Calculated properties

## La2ZnGa10 in I4/mmm
DFT (r2SCAN) results
volume: 19.8 Å³/atom

## hexagonal Au3Ag in P63/mmc, hexagonal
MS0 results
volume: 16.8 Å³/atom

## hexagonal Ti6Al2P in P-62m, hexagonal
DFT (r2SCAN) results
volume: 16.2 Å³/atom

## cubic Hf3MoN4 in Pm-3m, cubic, non-spin-polarized
DFT (r2SCAN) results
volume: 11.2 Å³/atom

## orthorhombic C5H6AgN3O2 in Fdd2, orthorhombic
r²SCAN+rVV10 results
volume: 10.9 Å³/atom
expt.: volume 11.51 Å³/atom (120 K, diffraction)

## orthorhombic Zn2TiSnN4 in Pmn21, orthorhombic
DFT (r2SCAN) results
volume: 12.7 Å³/atom

## zinc-blende cadmium selenide
OFR2 results
volume: 28.1 Å³/atom
expt.: CdSe (P63mc): volume 28.05 Å³/atom (diffraction)

## orthorhombic BaCu2GeSe4 in I222, orthorhombic, biaxially strained by +1.5% in the (001) plane
OFR2 results
volume: 25.4 Å³/atom